First-principles data

Calculations on BaS₂ (I4/mcm, tetragonal) (temperature: 300 K) with r2SCAN+rVV10 yield a median free path (heat carriers) of 26 nm, a median speed (heat carriers) of 2.3 km/s and a median lifetime (heat carriers) of 9.2 ps. With DFT (r2SCAN), we obtain for a (10-10)-oriented Al₅InSr₃Ba₂ surface (P-6m2, hexagonal) (terminated by a half layer of Ba over 2 Al and, on the other side, terminated by a half layer of Ba over Sr₂InAl) a mean surface energy of 0.72 J/m² and a mean tensile surface stress averaged over directions of 0.4 N/m. With DFT (r2SCAN), we obtain for Au_Ru in RuLaSi₂ (P2₁/m, monoclinic) (substituted fraction x = 1/8) a density of states within about 0.4 eV of the Fermi level of 0.376 states/eV per atom. With DFT (r2SCAN), we obtain for TiHfCa₂As₄ (P2/m, monoclinic) a quadrupole coupling size (Ti) of 7.48 MHz and a highest NQR line (Ti) of 1.60 MHz. Calculations on R-3c Al6Ge5(10-11) on I41/amd TiO2(101) with r2SCAN+rVV10 yield a shortest distance across of 1.75 Å and an interface dipole of -0.886 eV. With DFT (r2SCAN), we obtain for MnNi9Ge2 (P4/mmm) a states at the Fermi level per eV per atom of its element (Mn 3d) of 0.21, a states at the Fermi level per eV per atom of its element (Ni 3d) of 0.71, a states at the Fermi level per eV per atom of its element (Ge 4s) of 0.043 and a states at the Fermi level per eV per atom of its element (Ge 4p) of 0.19. Calculations on V₅Ge₃ (P6₃/mcm, hexagonal) ((0001) in-plane biaxial strain of +3%, no out-of-plane cell relaxation) with CHGNet 0.3.0 (machine-learned potential) yield an energy relative to the unstrained cell of 20.44 meV/atom and a mean in-plane stress, positive in tension of 7.740 GPa. With DFT (r2SCAN), we obtain for PdNb₂ (Fmmm, orthorhombic) a volume of 16.8 Å³/atom. Calculations on the InP/InPSb (Sb fraction 0.1875) heterojunction, coherently strained to (001)-oriented InP with HSE06 + SOC yield an electron barrier from the first layer into the second of -0.064 eV, a hole barrier from the first layer into the second of -0.508 eV, a computed first layer's gap of 1.384 eV and a computed second layer's gap of 0.813 eV. Calculations on C₉H₁₁BrN₂O₃ (P-1, triclinic) with r2SCAN+rVV10 yield a mean Bader charge (C) of 0.52 e, a mean Bader charge (H) of 0.16 e, a mean Bader charge (O) of -1.25 e, a mean Bader charge (N) of -1.30 e and a mean Bader charge (Br) of -0.04 e. Calculations on NaRbBr₂ (R-3m, rhombohedral) with BEEF-vdW yield a lowest optical phonon at the zone centre (negative if imaginary) of 63.78 cm⁻¹. With DFT (r2SCAN), we obtain for BaSr2Mg2 (Cmcm) a cohesive energy of 1.82 eV/atom and a density of 2.80 g/cm³. With a dielectric-dependent hybrid + SOC, we obtain for the β-Al₀.₅In₀.₂₅Ga₁.₂₅O₃/β-(Al₀.₃₇₅Ga₀.₆₂₅)₂O₃ heterojunction, coherently strained to (010)-oriented β-Ga₂O₃ (remark: this method failed a lab check: barrier for holes) a hole barrier from the first layer into the second of 0.067 eV. With DFT (r2SCAN), we obtain for Pt₂IrRh (P4mm, tetragonal) a field gradient Vzz (Rh) of -1.16 ×10²¹ V/m² and a field gradient's asymmetry (Rh) of 0.00. With DFT (LDA), we obtain for TaK₃SeTe₃ (Cmc2₁, orthorhombic) (Cm chemical order, 39% hetero-pairs) (remark: doubtful: it includes the strain energy of another functional's geometry) an energy relative to the R3m order of 0.828 meV/atom. Calculations on CuSrSb (P6₃/mmc, hexagonal) with HSE06 + SOC yield a undoped Seebeck coefficient (300 K) of 235 μV/K, a undoped Seebeck coefficient (600 K) of 95 μV/K and a undoped Seebeck coefficient (900 K) of 58 μV/K. Calculations on Zn₂CuNi (P4/mmm, tetragonal) with DFT (r2SCAN) yield a quadrupole coupling size (Cu) of 9.15 MHz, a highest NQR line (Cu) of 4.58 MHz, a field gradient Vzz (Zn) of -0.91 ×10²¹ V/m², a field gradient's asymmetry (Zn) of 0.00, a quadrupole coupling size (Zn) of 2.69 MHz and a highest NQR line (Zn) of 0.807 MHz. Calculations on Ni₂TiTaGe₄ (P4mm, tetragonal) (at 10 gigapascals) with DFT (r2SCAN) yield a lowest optical phonon at the zone centre (negative if imaginary) of 114.5 cm⁻¹. Calculations on non-crystalline B–Al–Mg–O (26.4 at.% B, 8.3 at.% Al, 6.6 at.% Mg and 58.7 at.% O) with r2SCAN+rVV10 (remark: a learned potential made the glass) yield a density of 2.281 g/cm³, a Young's modulus of 59.205 GPa, a mean coordination of the cations of 3.637, a mean bond length of 1.621 Å and a formation energy of -2.734 eV/atom. Calculations on AlMnNd₃S₇ (P6₃, hexagonal) (temperature: 600 K) with DFT (r2SCAN) yield a frequency below which heat is carried in 100 nm grains (50%) of 39 cm-1 and a frequency below which heat is carried in 100 nm grains (90%) of 102 cm-1. Calculations on PtCaSr₂Ba (P4/mmm, tetragonal) with DFT (r2SCAN) yield a plasma frequency of 2.79 eV, a rms Fermi velocity of 4.57 ×10⁵ m/s, a resistivity times mean free path of 30.7 ×10⁻¹⁶ Ω m², a lowest plasma frequency of 2.73 eV, a highest plasma frequency of 2.92 eV and a resistivity times mean free path along best axis of 27.2 ×10⁻¹⁶ Ω m². With DFT (r2SCAN), we obtain for Au₃LaSr (Cmcm, orthorhombic) a computed band gap of 0.00 eV. Calculations on non-crystalline Ta–Ti–Ge–Hf–O (16 at.% Ta, 6.4 at.% Ti, 6.1 at.% Ge, 2.1 at.% Hf and 69.3 at.% O) with r2SCAN+rVV10 (remark: a learned potential made the glass) yield an electronic dielectric constant of 4.15 and a static dielectric constant of 16.9. Measurements on unstrained ZnSe (F-43m) find a volume of 22.55 Å³/atom (diffraction). With DFT-PBEsol, we obtain for zincblende ZnSe (F-43m, cubic) (ε_[001] = +1.5%, uniaxial) a volume of 22.4 Å³/atom.